DFT results

* Fe₂GaSi in Pm-3m: DFT-r2SCAN E_f -0.05 eV per atom
* Pb3GeS4 in Pmn21: DFT-PBEsol E_f -0.46 eV per atom
* V5Cr in Cmmm: MACE-MPA-0 (machine-learned potential) E_f -0.03 eV per atom
* LaV2O6(IO3) in Pbcm: DFT-r2SCAN E_f -2.26 eV per atom
* Au2InSb in Amm2: DFT-r2SCAN E_f -0.11 eV per atom
* AlCa₂Ge₃Pt₄ in P-4m2: DFT-r2SCAN E_f -0.92 eV per atom
* NpOF4 in I4/m: r2SCAN+rVV10 E_f -3.23 eV per atom
* Ga₂Pd₅Yb in I4/mmm: DFT-r2SCAN E_f -0.73 eV per atom
* CdHg₂S₆Zn₃ in Pmm2: DFT-PBEsol E_f -0.57 eV per atom
* Bi3NbO5 in P21/c: r2SCAN+rVV10 E_f -1.76 eV per atom
* BiCdRh in F-43m: r2SCAN+rVV10 E_f -0.13 eV per atom
* CaO₆Si₂V in C2/c: r2SCAN+U E_f -3.07 eV per atom
* Ca4IrZn3 in Pmm2: DFT-r2SCAN E_f -0.32 eV per atom
* NbPdPt in I4mm: DFT-HSE06 E_f -0.72 eV per atom
* ordered HfNbCSe₀.₅S₀.₅ in P-6m2, 1 + 1 superlattice: RPA@r2SCAN E_f -1.14 eV per atom
* HfPbPd in F-43m: RPA@r2SCAN E_f -0.51 eV per atom
* Ni₂PdY₂ in Immm: DFT-r2SCAN E_f -0.52 eV per atom
* Cu₂Pd₁₀Re₃Ti in Pmmm: DFT-PBEsol E_f 0.13 eV per atom
* Au₂GeSe₄V₂ in P2₁/c: r2SCAN+rVV10 E_f -0.52 eV per atom
* Al₂B₂Fe₃ in P2/m: DFT-r2SCAN E_f -0.29 eV per atom
* Co₆In₂Sc₃Zn in C2/m: r2SCAN+rVV10 E_f -0.10 eV per atom
* NiRu₄ in Immm: LAK (remark: doubtful: it includes the strain energy of another functional's geometry) E_f 0.14 eV per atom
* rhombohedral perovskite lanthanum cobalt oxide: mBEEF (remark: doubtful: it includes the strain energy of another functional's geometry) E_f -2.62 eV per atom; vs measured: formation enthalpy -1232 kJ/mol (powder, 298.15 K, acid solution calorimetry)
* La₃RuTe₂ in I4/mmm: r2SCAN+rVV10 E_f -1.27 eV per atom
* C₄Hf₅N in R-3m: DFT-r2SCAN E_f -1.29 eV per atom
* FeSe₅Zn₄ in R3m: DFT-r2SCAN E_f -0.73 eV per atom
* NaSr4B3N6 in Im-3m: DFT-r2SCAN E_f -1.26 eV per atom
* ordered Cs₁.₅Rb₀.₅AgBi in Pm: revTPSS (remark: doubtful: it includes the strain energy of another functional's geometry) E_f -0.27 eV per atom
* C₁₄H₁₂F₁₂I₂N₂ in P-1: r2SCAN+rVV10 E_f -0.66 eV per atom
* La₃Sn₄Sr₃ in Amm2: DFT-r2SCAN E_f -0.79 eV per atom
* Ir₃Si₅Y₂ in Ibam: DFT-r2SCAN E_f -1.05 eV per atom
* Ta2WB4 in Immm: RPA@r2SCAN E_f -0.55 eV per atom